Simulation summary

With r²SCAN, we obtain for TiSiC2 in P-4m2 (on the lattice of GeSiC2) a hole mass (harmonic mean over directions) of 1.186 m_e.

Calculations on NaCaSb in #189 with vdW-DF3-opt2 yield a formation energy of -0.82 eV/atom.

Calculations on CsHgBr3 in P3121 with r²SCAN+rVV10 yield a formation energy of -1.19 eV/atom.

With our DFT code (r²SCAN), we obtain for SnO containing 10^19.6 Na atoms/cm³, grown at 545 °C and anion richness 1 (0 = anion-poor, 1 = anion-rich) a log10 of the holes per cm³ of 19.62, an acceptor level of 0.0606 eV, a log10 of the compensating charge per cm³ of 13.01 and a supersaturation of -0.0778 eV.

Calculations on silicon (dopant: gallium, concentration: 10^19.78 atoms/cm³, growth temperature: 1200 °C) with VASP (PBEsol with hybrid band edges) yield a log10 of the holes per cm³ of 19.78, a log10 of the solubility per cm³ of 20.04 and a supersaturation of -0.148 eV.

Calculations on CaLu2Po4 in #74 with r²SCAN+rVV10 yield a density of 8.30 g/cm³, an energy above competing phases of 18 meV/atom and a cohesive energy of 4.33 eV/atom.

With r²SCAN, we obtain for Pr2O3 in #167 a density of 6.38 g/cm³ and an energy above competing phases of 48 meV/atom. As measured, Pr2O3 (hexagonal, P-3m1) has a density of 7.07 g/cm³ (printed as relative density).

Calculations on cubic K2LiAlF6 in #225 with r²SCAN, of the electrons alone, at long wavelengths yield a refractive index of 1.420 and a birefringence of 0.000. Measurements on K2LiAlF6 (phase not stated) find a refractive index of 1.391 (single crystal, at 589 nm, in the basal plane).

Calculations on LiFeTeBr in #129 with r²SCAN yield a density of 4.23 g/cm³, an energy above competing phases of 49 meV/atom and a cohesive energy of 3.35 eV/atom.

Calculations on HfAl4C4 in P-3m1 with r²SCAN yield a formation energy of -0.41 eV/atom.

With r²SCAN, we obtain for CsNb2HO5 in #33 a volume of 15.9 Å³/atom.

Calculations on KNO in C2/m with DD-r²SCANH yield an excess of the least direct gap over the band gap by DD-r2SCANH of 0.13 eV.

With r²SCAN+rVV10, we obtain for Y2BiI2 in #164 a least plasma energy over polarisations of 0.74 eV, a share of sunlight that a flat surface absorbs of 68 %, a plasmonic quality −ε1/ε2 at 633 nm of 0.00 and a reflectance at 633 nm of 15 %.

With r²SCAN, we obtain for CaY2Ni2Si4 in #141 a magnetic moment of 0.00 μB/atom.

With PBEsol with the coupling to phonons, we obtain for YScIr2 in #123 a Sommerfeld coefficient γ of 2.86 mJ/(mol K²).

Calculations on SrMn5O6 in P31m with r²SCAN+U yield a largest atomic moment of 4.01 μB, a magnetisation of 0.00 T and a lead of parallel spins over the best other order of -105 meV per magnetic atom.

Calculations on SrCuSi in #187 (wavelength: 555, thickness: 10) with PBEsol yield a redness a* of -8, a yellowness b* of 23, a chroma C* of 24, a share of sunlight that a flat surface absorbs of 39 % and a width of the hyperbolic range of photon energy of 0.36 eV.

Calculations on NaTe in #14 with r²SCAN+rVV10 yield a calculated least direct gap of 1.16 eV.

Calculations on NaMg2InS4 in Cmmm with r²SCAN yield an electronic permittivity by r2SCAN of 5.16.

Calculations on L12 PdCu3 (-0.8% isotropic strain within the (001) plane) with CHGNet 0.3.0 (machine-learned potential) (remark: without LO-TO splitting) yield a highest zone-center phonon of 194 cm-1.

With PBEsol, we obtain for BeH2 in P42/mnm a lowest optical phonon at the zone centre (negative if imaginary) of 248.4 cm⁻¹.

Calculations on MgZn2O3 in I-4m2 (+2% biaxial strain in the (100) plane, other dimensions held) with PBEsol yield an energy relative to the unstrained cell of 8.363 meV/atom and a mean in-plane stress, positive in tension of 5.718 GPa.

Calculations on AlCu2 in #139 with LDA yield a volume of 11.9 Å³/atom.

With PBE+D3(BJ), we obtain for a sheet of 3R-WS2 in R3m (5 layers) a calculated band gap of 0.93 eV. When WS2 (R3m) is measured, the optical gap is 1.95 eV (film, 1 layer, 295 K, micro-photoluminescence peak).